Simulation summary

With r²SCAN, we obtain for La3NiPd2Sn3 (P-62m) a Drude plasma frequency of 2.0 eV, a Fermi-surface rms of the electron group velocity of 0.40 ×10⁶ m/s, an electronic density of states N(E_F) for both spin directions of 0.22 per eV per atom, an EPC constant λ of 0.13, an electron-phonon coupling parameter for transport of 0.14 and an energy below which phonons contribute 50% of the transport coupling constant λ_tr of 11 meV.

With r²SCAN, we obtain for Sc₂PdCuGa₄ (#38) a Drude plasma frequency of 3.4 eV, a Fermi-surface rms of the electron group velocity of 0.48 ×10⁶ m/s, an Allen–Dynes logarithmically averaged phonon energy of 16 meV, a coupling-weighted RMS phonon energy of 19 meV, a λ⟨ω²⟩ of 96 meV² and a median phonon energy weighted by α²F(ω)/ω of 18 meV.

With r²SCAN, we obtain for CaSi₃ (#139) a Drude plasma frequency in the a direction of 5.2 eV and a plasma energy along the c axis of 2.9 eV.

With r²SCAN, we obtain for LaRh3Si2 (Imma) a Drude plasma frequency in the a direction of 3.4 eV, a b-axis plasma energy of 2.4 eV and a plasma energy along the c axis of 2.0 eV.

Calculations on ScRhIrSi₂ (#119) with r²SCAN yield a Drude plasma frequency of 4.5 eV, a Fermi-surface rms of the electron group velocity of 0.53 ×10⁶ m/s, an electronic density of states N(E_F) for both spin directions of 0.43 per eV per atom, an EPC constant λ of 0.35, an electron-phonon coupling parameter for transport of 0.38 and an energy below which phonons contribute 50% of the transport coupling constant λ_tr of 18 meV.

With r²SCAN, we obtain for SmNiGe₃ (#65) a Drude plasma frequency of 4.0 eV, a Fermi-surface rms of the electron group velocity of 0.68 ×10⁶ m/s, an electronic density of states N(E_F) for both spin directions of 0.24 per eV per atom, an EPC constant λ of 0.43, an electron-phonon coupling parameter for transport of 0.44 and an energy below which phonons contribute 50% of the transport coupling constant λ_tr of 13 meV.

Calculations on LaPdGa (#62) with r²SCAN yield a Drude plasma frequency of 2.7 eV, a Fermi-surface rms of the electron group velocity of 0.36 ×10⁶ m/s, an electronic density of states N(E_F) for both spin directions of 0.49 per eV per atom, an EPC constant λ of 0.59, an electron-phonon coupling parameter for transport of 0.55 and an energy below which phonons contribute 50% of the transport coupling constant λ_tr of 8.8 meV.

Calculations on TbNiC₂ (#38) with r²SCAN yield a Drude plasma frequency of 3.2 eV, a Fermi-surface rms of the electron group velocity of 0.41 ×10⁶ m/s, an Allen–Dynes logarithmically averaged phonon energy of 24 meV, a coupling-weighted RMS phonon energy of 43 meV, a λ⟨ω²⟩ of 1000 meV² and a median phonon energy weighted by α²F(ω)/ω of 22 meV.

Experimentally, InTe (Fm-3m) has an electron–phonon coupling constant of 0.63 (cubic rocksalt, by McMillan's formula, specific heat with McMillan formula). With r²SCAN, we obtain for InTe-II a Drude plasma frequency of 6.6 eV, a Fermi-surface rms of the electron group velocity of 1.08 ×10⁶ m/s, an electronic density of states N(E_F) for both spin directions of 0.44 per eV per atom, an EPC constant λ of 0.79, an electron-phonon coupling parameter for transport of 0.91 and an energy below which phonons contribute 50% of the transport coupling constant λ_tr of 9.2 meV.

With r²SCAN, we obtain for Cu₄Ge (#87) a Drude plasma frequency in the a direction of 7.3 eV and a plasma energy along the c axis of 7.0 eV.

With PBEsol + SOC, we obtain for TiTe₄ (#124) a Drude plasma frequency of 1.9 eV, a Fermi-surface rms of the electron group velocity of 0.39 ×10⁶ m/s, an electronic density of states N(E_F) for both spin directions of 0.24 per eV per atom, an EPC constant λ of 0.22, an electron-phonon coupling parameter for transport of 0.20 and an energy below which phonons contribute 50% of the transport coupling constant λ_tr of 12 meV.

Calculations on LaPd₅ (#191) with r²SCAN yield a Drude plasma frequency in the a direction of 3.7 eV and a plasma energy along the c axis of 4.6 eV.